r²SCAN predicts that BiCa2MgN (space group P4/mmm) has a constant-volume heat capacity at 50 K of 30.5 J/(mol K), a constant-volume heat capacity at 100 K of 67.0 J/(mol K), a constant-volume heat capacity at 200 K of 101.0 J/(mol K), a constant-volume heat capacity at 298 K of 112.5 J/(mol K), a constant-volume heat capacity at 600 K of 121.5 J/(mol K) and a constant-volume heat capacity at 1000 K of 123.5 J/(mol K). r²SCAN predicts that Ag2GeHgS3Se (space group Cm) has a constant-volume heat capacity at 50 K of 81.6 J/(mol K), a constant-volume heat capacity at 100 K of 130.4 J/(mol K), a constant-volume heat capacity at 200 K of 172.8 J/(mol K), a constant-volume heat capacity at 298 K of 186.4 J/(mol K), a constant-volume heat capacity at 600 K of 196.0 J/(mol K) and a constant-volume heat capacity at 1000 K of 198.4 J/(mol K). r²SCAN gives face-centered cubic Co a constant-volume heat capacity at 50 K of 3.2 J/(mol K), a constant-volume heat capacity at 100 K of 12.5 J/(mol K), a constant-volume heat capacity at 200 K of 20.6 J/(mol K), a constant-volume heat capacity at 298 K of 22.8 J/(mol K), a constant-volume heat capacity at 600 K of 24.4 J/(mol K) and a constant-volume heat capacity at 1000 K of 24.7 J/(mol K). In the lab, Co (hcp, P63/mmc) shows a heat capacity of 5.95 cal/(mol K). r2SCAN+U gives Ga2Mn3O8 (space group C2/m) a constant-volume heat capacity at 50 K of 25 J/(mol K), a constant-volume heat capacity at 100 K of 79 J/(mol K), a constant-volume heat capacity at 200 K of 177 J/(mol K), a constant-volume heat capacity at 298 K of 235 J/(mol K), a constant-volume heat capacity at 600 K of 296 J/(mol K) and a constant-volume heat capacity at 1000 K of 313 J/(mol K). r²SCAN gives AlLu3O6 (space group Cmc21) a constant-volume heat capacity at 50 K of 33 J/(mol K), a constant-volume heat capacity at 100 K of 80 J/(mol K), a constant-volume heat capacity at 200 K of 150 J/(mol K), a constant-volume heat capacity at 298 K of 190 J/(mol K), a constant-volume heat capacity at 600 K of 231 J/(mol K) and a constant-volume heat capacity at 1000 K of 242 J/(mol K). r²SCAN gives chalcopyrite BCuSe2 (space group I-42d) a constant-volume heat capacity at 50 K of 21.2 J/(mol K), a constant-volume heat capacity at 100 K of 48.4 J/(mol K), a constant-volume heat capacity at 200 K of 74.0 J/(mol K), a constant-volume heat capacity at 298 K of 84.8 J/(mol K), a constant-volume heat capacity at 600 K of 95.2 J/(mol K) and a constant-volume heat capacity at 1000 K of 98.0 J/(mol K). r²SCAN predicts that BaSrZn2O2Se2 (space group P3m1) has a constant-volume heat capacity at 50 K of 64.0 J/(mol K), a constant-volume heat capacity at 100 K of 120.8 J/(mol K), a constant-volume heat capacity at 200 K of 165.6 J/(mol K), a constant-volume heat capacity at 298 K of 181.6 J/(mol K), a constant-volume heat capacity at 600 K of 194.4 J/(mol K) and a constant-volume heat capacity at 1000 K of 197.6 J/(mol K). r²SCAN gives D019 Al3La a constant-volume heat capacity at 50 K of 19.2 J/(mol K), a constant-volume heat capacity at 100 K of 53.2 J/(mol K), a constant-volume heat capacity at 200 K of 82.8 J/(mol K), a constant-volume heat capacity at 298 K of 91.6 J/(mol K), a constant-volume heat capacity at 600 K of 97.6 J/(mol K) and a constant-volume heat capacity at 1000 K of 98.8 J/(mol K). r2SCAN+U gives gillardite (Cl2Cu3H6NiO6) a constant-volume heat capacity at 50 K of 49 J/(mol K), a constant-volume heat capacity at 100 K of 121 J/(mol K), a constant-volume heat capacity at 200 K of 218 J/(mol K), a constant-volume heat capacity at 298 K of 277 J/(mol K), a constant-volume heat capacity at 600 K of 355 J/(mol K) and a constant-volume heat capacity at 1000 K of 391 J/(mol K). r²SCAN predicts that TlSb4F13 (space group I-4) has a constant-volume heat capacity at 50 K of 140 J/(mol K), a constant-volume heat capacity at 100 K of 245 J/(mol K), a constant-volume heat capacity at 200 K of 349 J/(mol K), a constant-volume heat capacity at 298 K of 392 J/(mol K), a constant-volume heat capacity at 600 K of 432 J/(mol K) and a constant-volume heat capacity at 1000 K of 443 J/(mol K). r²SCAN gives L12 Al3Ti (space group Pm-3m) a constant-volume heat capacity at 50 K of 6.8 J/(mol K), a constant-volume heat capacity at 100 K of 36.8 J/(mol K), a constant-volume heat capacity at 200 K of 74.8 J/(mol K), a constant-volume heat capacity at 298 K of 87.2 J/(mol K), a constant-volume heat capacity at 600 K of 96.4 J/(mol K) and a constant-volume heat capacity at 1000 K of 98.4 J/(mol K). In experiments on Al3Ti (I4/mmm), the heat capacity is 98.38 J/(mol K) (298 K). r²SCAN predicts that InNiPr (space group P-62m) has a constant-volume heat capacity at 50 K of 36.6 J/(mol K), a constant-volume heat capacity at 100 K of 60.9 J/(mol K), a constant-volume heat capacity at 200 K of 70.8 J/(mol K), a constant-volume heat capacity at 298 K of 72.9 J/(mol K), a constant-volume heat capacity at 600 K of 74.4 J/(mol K) and a constant-volume heat capacity at 1000 K of 74.7 J/(mol K). r²SCAN gives Al3Ga2O8 (space group C2/m) a constant-volume heat capacity at 50 K of 16 J/(mol K), a constant-volume heat capacity at 100 K of 65 J/(mol K), a constant-volume heat capacity at 200 K of 162 J/(mol K), a constant-volume heat capacity at 298 K of 225 J/(mol K), a constant-volume heat capacity at 600 K of 292 J/(mol K) and a constant-volume heat capacity at 1000 K of 312 J/(mol K). r2SCAN+rVV10 gives NiPS3 (space group R-3) a constant-volume heat capacity at 50 K of 0.45 k_B per atom, a constant-volume heat capacity at 100 K of 1.30 k_B per atom, a constant-volume heat capacity at 200 K of 2.19 k_B per atom, a constant-volume heat capacity at 298 K of 2.55 k_B per atom, a constant-volume heat capacity at 600 K of 2.86 k_B per atom and a constant-volume heat capacity at 1000 K of 2.95 k_B per atom. r²SCAN gives MgNdSi2 (space group I41/amd) a constant-volume heat capacity at 50 K of 20.0 J/(mol K), a constant-volume heat capacity at 100 K of 51.2 J/(mol K), a constant-volume heat capacity at 200 K of 80.0 J/(mol K), a constant-volume heat capacity at 298 K of 89.6 J/(mol K), a constant-volume heat capacity at 600 K of 97.2 J/(mol K) and a constant-volume heat capacity at 1000 K of 98.8 J/(mol K). r²SCAN predicts that NaTm(SO4)2 (space group P21/m) has a constant-volume heat capacity at 50 K of 42 J/(mol K), a constant-volume heat capacity at 100 K of 97 J/(mol K), a constant-volume heat capacity at 200 K of 158 J/(mol K), a constant-volume heat capacity at 298 K of 197 J/(mol K), a constant-volume heat capacity at 600 K of 257 J/(mol K) and a constant-volume heat capacity at 1000 K of 282 J/(mol K). r²SCAN gives BaIn(BO3)F2 (space group P63/m) a constant-volume heat capacity at 50 K of 40.8 J/(mol K), a constant-volume heat capacity at 100 K of 81.6 J/(mol K), a constant-volume heat capacity at 200 K of 125.6 J/(mol K), a constant-volume heat capacity at 298 K of 148.8 J/(mol K), a constant-volume heat capacity at 600 K of 179.2 J/(mol K) and a constant-volume heat capacity at 1000 K of 191.2 J/(mol K). r²SCAN gives AlNbO4 (space group P2/c) a constant-volume heat capacity at 50 K of 7.2 J/(mol K), a constant-volume heat capacity at 100 K of 29.4 J/(mol K), a constant-volume heat capacity at 200 K of 76.2 J/(mol K), a constant-volume heat capacity at 298 K of 104.4 J/(mol K), a constant-volume heat capacity at 600 K of 135.0 J/(mol K) and a constant-volume heat capacity at 1000 K of 144.0 J/(mol K). In experiments on AlNbO4 (C2/m), the heat capacity is 98.88 J/(mol K) (polycrystal, 273 K, DSC). r2SCAN+rVV10 predicts that MgSe2Zn (space group Pmn21) has a constant-volume heat capacity at 50 K of 31.2 J/(mol K), a constant-volume heat capacity at 100 K of 61.2 J/(mol K), a constant-volume heat capacity at 200 K of 86.0 J/(mol K), a constant-volume heat capacity at 298 K of 92.8 J/(mol K), a constant-volume heat capacity at 600 K of 98.0 J/(mol K) and a constant-volume heat capacity at 1000 K of 99.2 J/(mol K). r²SCAN predicts that V2Co2GaSb (space group I-42d) has a constant-volume heat capacity at 50 K of 22.2 J/(mol K), a constant-volume heat capacity at 100 K of 71.4 J/(mol K), a constant-volume heat capacity at 200 K of 120.6 J/(mol K), a constant-volume heat capacity at 298 K of 135.0 J/(mol K), a constant-volume heat capacity at 600 K of 145.8 J/(mol K) and a constant-volume heat capacity at 1000 K of 148.2 J/(mol K). r2SCAN+rVV10 gives CuRb2S4Ta (space group Fddd) a constant-volume heat capacity at 50 K of 79.2 J/(mol K), a constant-volume heat capacity at 100 K of 128.8 J/(mol K), a constant-volume heat capacity at 200 K of 169.6 J/(mol K), a constant-volume heat capacity at 298 K of 184.0 J/(mol K), a constant-volume heat capacity at 600 K of 195.2 J/(mol K) and a constant-volume heat capacity at 1000 K of 197.6 J/(mol K). r2SCAN+rVV10 gives HgK2Rb2Sb2 (space group R-3m) a constant-volume heat capacity at 50 K of 116.9 J/(mol K), a constant-volume heat capacity at 100 K of 154.7 J/(mol K), a constant-volume heat capacity at 200 K of 168.7 J/(mol K), a constant-volume heat capacity at 298 K of 172.2 J/(mol K), a constant-volume heat capacity at 600 K of 174.3 J/(mol K) and a constant-volume heat capacity at 1000 K of 174.3 J/(mol K). r²SCAN predicts that cristobalite-type AsBO4 has a constant-volume heat capacity at 50 K of 10.2 J/(mol K), a constant-volume heat capacity at 100 K of 28.8 J/(mol K), a constant-volume heat capacity at 200 K of 61.8 J/(mol K), a constant-volume heat capacity at 298 K of 87.0 J/(mol K), a constant-volume heat capacity at 600 K of 125.4 J/(mol K) and a constant-volume heat capacity at 1000 K of 139.8 J/(mol K). r2SCAN+U+rVV10 predicts that Br9Cr2Cs3 (space group P63/mmc) has a constant-volume heat capacity at 50 K of 185 J/(mol K), a constant-volume heat capacity at 100 K of 274 J/(mol K), a constant-volume heat capacity at 200 K of 325 J/(mol K), a constant-volume heat capacity at 298 K of 337 J/(mol K), a constant-volume heat capacity at 600 K of 346 J/(mol K) and a constant-volume heat capacity at 1000 K of 349 J/(mol K). r2SCAN+rVV10 gives Te3Th (space group P21/m) a constant-volume heat capacity at 50 K of 56.0 J/(mol K), a constant-volume heat capacity at 100 K of 83.2 J/(mol K), a constant-volume heat capacity at 200 K of 95.2 J/(mol K), a constant-volume heat capacity at 298 K of 97.6 J/(mol K), a constant-volume heat capacity at 600 K of 99.2 J/(mol K) and a constant-volume heat capacity at 1000 K of 99.6 J/(mol K). r²SCAN gives N2SiZr4 (space group Cmcm) a constant-volume heat capacity at 50 K of 21.7 J/(mol K), a constant-volume heat capacity at 100 K of 68.6 J/(mol K), a constant-volume heat capacity at 200 K of 124.6 J/(mol K), a constant-volume heat capacity at 298 K of 147.7 J/(mol K), a constant-volume heat capacity at 600 K of 167.3 J/(mol K) and a constant-volume heat capacity at 1000 K of 171.5 J/(mol K). r²SCAN predicts that Ba2SeO5 (space group I4mm) has a constant-volume heat capacity at 50 K of 47.2 J/(mol K), a constant-volume heat capacity at 100 K of 88.0 J/(mol K), a constant-volume heat capacity at 200 K of 131.2 J/(mol K), a constant-volume heat capacity at 298 K of 156.8 J/(mol K), a constant-volume heat capacity at 600 K of 185.6 J/(mol K) and a constant-volume heat capacity at 1000 K of 194.4 J/(mol K). r2SCAN+rVV10 predicts that C6H6N4S2 (space group P21/c) has a constant-volume heat capacity at 50 K of 43 J/(mol K), a constant-volume heat capacity at 100 K of 81 J/(mol K), a constant-volume heat capacity at 200 K of 144 J/(mol K), a constant-volume heat capacity at 298 K of 198 J/(mol K), a constant-volume heat capacity at 600 K of 302 J/(mol K) and a constant-volume heat capacity at 1000 K of 364 J/(mol K). r²SCAN gives K3Y(BO3)2 (space group Pnnm) a constant-volume heat capacity at 50 K of 50 J/(mol K), a constant-volume heat capacity at 100 K of 119 J/(mol K), a constant-volume heat capacity at 200 K of 182 J/(mol K), a constant-volume heat capacity at 298 K of 216 J/(mol K), a constant-volume heat capacity at 600 K of 264 J/(mol K) and a constant-volume heat capacity at 1000 K of 284 J/(mol K). r²SCAN predicts that B2BaO6Si (space group R-3) has a constant-volume heat capacity at 50 K of 22 J/(mol K), a constant-volume heat capacity at 100 K of 53 J/(mol K), a constant-volume heat capacity at 200 K of 109 J/(mol K), a constant-volume heat capacity at 298 K of 148 J/(mol K), a constant-volume heat capacity at 600 K of 207 J/(mol K) and a constant-volume heat capacity at 1000 K of 231 J/(mol K). r²SCAN gives CuSiZr (space group Pnma) a constant-volume heat capacity at 50 K of 12.9 J/(mol K), a constant-volume heat capacity at 100 K of 37.8 J/(mol K), a constant-volume heat capacity at 200 K of 60.3 J/(mol K), a constant-volume heat capacity at 298 K of 67.5 J/(mol K), a constant-volume heat capacity at 600 K of 72.9 J/(mol K) and a constant-volume heat capacity at 1000 K of 74.1 J/(mol K). r²SCAN gives Ca6O8Zr (space group Fm-3m) a constant-volume heat capacity at 50 K of 27 J/(mol K), a constant-volume heat capacity at 100 K of 116 J/(mol K), a constant-volume heat capacity at 200 K of 250 J/(mol K), a constant-volume heat capacity at 298 K of 308 J/(mol K), a constant-volume heat capacity at 600 K of 356 J/(mol K) and a constant-volume heat capacity at 1000 K of 368 J/(mol K).